DFT results

crystal & symmetry & measured & functional & result \\
\hline
Mn₆O₉W₂ & P3̄1m & - & r2SCAN+U & shear modulus μ 59 GPa; Young's modulus of elasticity 155 GPa \\
C34H28Cl4Cu2N2O8 & P-1 & - & r2SCAN+rVV10 & shear modulus μ 6.0 GPa; Young's modulus of elasticity 15.4 GPa; ν 0.29; crystallographic density D_x 1.71 g cm⁻³; B 11.6 GPa; universal anisotropy index (5G_V/G_R + K_V/K_R − 6) 4.0 \\
YAgHfS4 & Imma & - & DFT-r2SCAN & shear modulus μ 25.5 GPa; Young's modulus of elasticity 68.0 GPa; ν 0.33; crystallographic density D_x 5.10 g cm⁻³; B 67.6 GPa; universal anisotropy index (5G_V/G_R + K_V/K_R − 6) 0.59 \\
FeScSi & Pnma & - & DFT-r2SCAN & shear modulus μ 70 GPa; Young's modulus of elasticity 174 GPa \\
CuPSr & P6₃/mmc & - & DFT-r2SCAN & shear modulus μ 52.0 GPa; Young's modulus of elasticity 126 GPa; ν 0.21; crystallographic density D_x 4.87 g cm⁻³; B 71.2 GPa; universal anisotropy index (5G_V/G_R + K_V/K_R − 6) 0.24 \\
In₂NSc₆ & Fm3̄m & - & DFT-r2SCAN & shear modulus μ 42.5 GPa; Young's modulus of elasticity 109 GPa; ν 0.28; crystallographic density D_x 4.67 g cm⁻³; B 81.2 GPa; universal anisotropy index (5G_V/G_R + K_V/K_R − 6) 1.2 \\
zirconium monogermanide & Fm3̄m & - & DFT-r2SCAN & shear modulus μ 53 GPa; Young's modulus of elasticity 138 GPa \\
Al₃GeLa₂Pt₄ & P4̄m2 & - & DFT-r2SCAN & shear modulus μ 21.1 GPa; Young's modulus of elasticity 60.0 GPa; ν 0.42; crystallographic density D_x 10.3 g cm⁻³; B 126 GPa; universal anisotropy index (5G_V/G_R + K_V/K_R − 6) 15 \\
As₃Ga₅Te₃ & Pmm2 & - & r2SCAN+rVV10 & shear modulus μ 32.8 GPa; Young's modulus of elasticity 81.3 GPa; ν 0.24; crystallographic density D_x 5.53 g cm⁻³; B 52.4 GPa; universal anisotropy index (5G_V/G_R + K_V/K_R − 6) 0.67 \\
barium samarium niobate & Fm3̄m & density 6.666 g/cm³ & DFT-r2SCAN & shear modulus μ 74.1 GPa; Young's modulus of elasticity 190 GPa; ν 0.28; crystallographic density D_x 6.49 g cm⁻³; B 145 GPa; universal anisotropy index (5G_V/G_R + K_V/K_R − 6) 0.62 \\
Ir₄Ni & I4/m & - & DFT-r2SCAN & shear modulus μ 186 GPa; Young's modulus of elasticity 472 GPa; ν 0.27; crystallographic density D_x 20.2 g cm⁻³; B 338 GPa; universal anisotropy index (5G_V/G_R + K_V/K_R − 6) 0.28 \\
Hf4FeZn3 & P4/mmm & - & DFT-r2SCAN & shear modulus μ 55.8 GPa; Young's modulus of elasticity 146 GPa; ν 0.31; crystallographic density D_x 11.6 g cm⁻³; B 127 GPa; universal anisotropy index (5G_V/G_R + K_V/K_R − 6) 0.72 \\
Ag₂GeMgS₄ & Pmn2₁ & - & DFT-r2SCAN & shear modulus μ 16.5 GPa; Young's modulus of elasticity 45.1 GPa; ν 0.37; crystallographic density D_x 4.09 g cm⁻³; B 57.7 GPa; universal anisotropy index (5G_V/G_R + K_V/K_R − 6) 0.33 \\
Ba₂CuO₆W & I4/mmm & - & DFT-r2SCAN & shear modulus μ 64.1 GPa; Young's modulus of elasticity 165 GPa; ν 0.29; crystallographic density D_x 7.61 g cm⁻³; B 120 GPa; universal anisotropy index (5G_V/G_R + K_V/K_R − 6) 0.62 \\
AlMg₆O₈ & Fm3̄m & - & DFT-r2SCAN & shear modulus μ 89.4 GPa; Young's modulus of elasticity 224 GPa; ν 0.25; crystallographic density D_x 3.43 g cm⁻³; B 150 GPa; universal anisotropy index (5G_V/G_R + K_V/K_R − 6) 0.02 \\
C₁₂H₂₈N₆NiS₂ & P1̄ & - & r2SCAN+rVV10 & shear modulus μ 5.6 GPa; Young's modulus of elasticity 14.5 GPa; ν 0.30; crystallographic density D_x 1.51 g cm⁻³; B 11.4 GPa; universal anisotropy index (5G_V/G_R + K_V/K_R − 6) 1.8 \\
Ag₂Cs₂PaTe₄ & C222 & - & r2SCAN+rVV10 & shear modulus μ 11 GPa; Young's modulus of elasticity 28 GPa \\
Ga₅HO₈ & P6₃mc & - & DFT-r2SCAN & shear modulus μ 81.8 GPa; Young's modulus of elasticity 215 GPa; ν 0.32; crystallographic density D_x 5.96 g cm⁻³; B 193 GPa; universal anisotropy index (5G_V/G_R + K_V/K_R − 6) 0.57 \\
ordered YGe₀.₇₅Si₀.₂₅ & Pmm2 & - & DFT-r2SCAN & shear modulus μ 63.1 GPa; Young's modulus of elasticity 153 GPa; ν 0.21; crystallographic density D_x 5.56 g cm⁻³; B 87.3 GPa; universal anisotropy index (5G_V/G_R + K_V/K_R − 6) 0.57 \\
Ba4GaO & P21/m & - & DFT-r2SCAN & shear modulus μ 8 GPa; Young's modulus of elasticity 21 GPa \\
GaGeRh₄Zn₂ & P4/mmm & - & DFT-r2SCAN & shear modulus μ 90.8 GPa; Young's modulus of elasticity 238 GPa; ν 0.31; crystallographic density D_x 10.6 g cm⁻³; B 212 GPa; universal anisotropy index (5G_V/G_R + K_V/K_R − 6) 0.01 \\
C₂NbPb₂Ti₃ & P3m1 & - & DFT-r2SCAN & shear modulus μ 67 GPa; Young's modulus of elasticity 171 GPa \\
Ba₂IrO₆Ti & Fm3̄m & - & DFT-r2SCAN & shear modulus μ 98.6 GPa; Young's modulus of elasticity 252 GPa; ν 0.28; crystallographic density D_x 7.91 g cm⁻³; B 187 GPa; universal anisotropy index (5G_V/G_R + K_V/K_R − 6) 0.00 \\
As₂BaOTi₂ & P4/mmm & - & DFT-r2SCAN & shear modulus μ 41.6 GPa; Young's modulus of elasticity 106 GPa; ν 0.28; crystallographic density D_x 5.47 g cm⁻³; B 74.7 GPa; universal anisotropy index (5G_V/G_R + K_V/K_R − 6) 0.98 \\
Cr₆PdS₈ & R3̄ & - & DFT-r2SCAN & shear modulus μ 28.3 GPa; Young's modulus of elasticity 72.0 GPa; ν 0.27; crystallographic density D_x 4.17 g cm⁻³; B 49.2 GPa; universal anisotropy index (5G_V/G_R + K_V/K_R − 6) 2.1 \\
K4PbNp3O12 & Im-3m & - & DFT-r2SCAN & shear modulus μ 45.9 GPa; Young's modulus of elasticity 120 GPa; ν 0.31; crystallographic density D_x 6.49 g cm⁻³; B 104 GPa; universal anisotropy index (5G_V/G_R + K_V/K_R − 6) 1.7 \\
Zr4Ga3 & P6/mmm & - & DFT-r2SCAN & shear modulus μ 88.7 GPa; Young's modulus of elasticity 212 GPa; ν 0.20; crystallographic density D_x 7.12 g cm⁻³; B 116 GPa; universal anisotropy index (5G_V/G_R + K_V/K_R − 6) 0.02 \\
Ca4Ge3Si & Pmm2 & - & DFT-r2SCAN & shear modulus μ 39 GPa; Young's modulus of elasticity 94 GPa \\
Cu5Zn8 & I-43m & bulk modulus 121 GPa (synchrotron powder XRD in a diamond anvil cell to 50 GPa); Cu5Zn8 (I-43m): Young's modulus 186.8 GPa (polycrystal, film, nanoindentation) & DFT-r2SCAN & shear modulus μ 68.5 GPa; Young's modulus of elasticity 174 GPa; ν 0.27; crystallographic density D_x 8.37 g cm⁻³; B 126 GPa; universal anisotropy index (5G_V/G_R + K_V/K_R − 6) 0.05 \\
N₃₆Zn₁₇Zr₁₈ & P3m1 & - & DFT-r2SCAN & shear modulus μ 80 GPa; Young's modulus of elasticity 209 GPa \\
strontium monosilicide & Pnma & SrSi (CrB type (CaSi isotype), Cmcm): density 3.47 g/cm³ (single crystal, X-ray density) & DFT-r2SCAN & shear modulus μ 36.2 GPa; Young's modulus of elasticity 86.6 GPa; ν 0.20; crystallographic density D_x 3.48 g cm⁻³; B 47.4 GPa; universal anisotropy index (5G_V/G_R + K_V/K_R − 6) 0.12 \\
kagome-staircase nickel orthovanadate & - & - & r2SCAN+U & shear modulus μ 71 GPa; Young's modulus of elasticity 182 GPa \\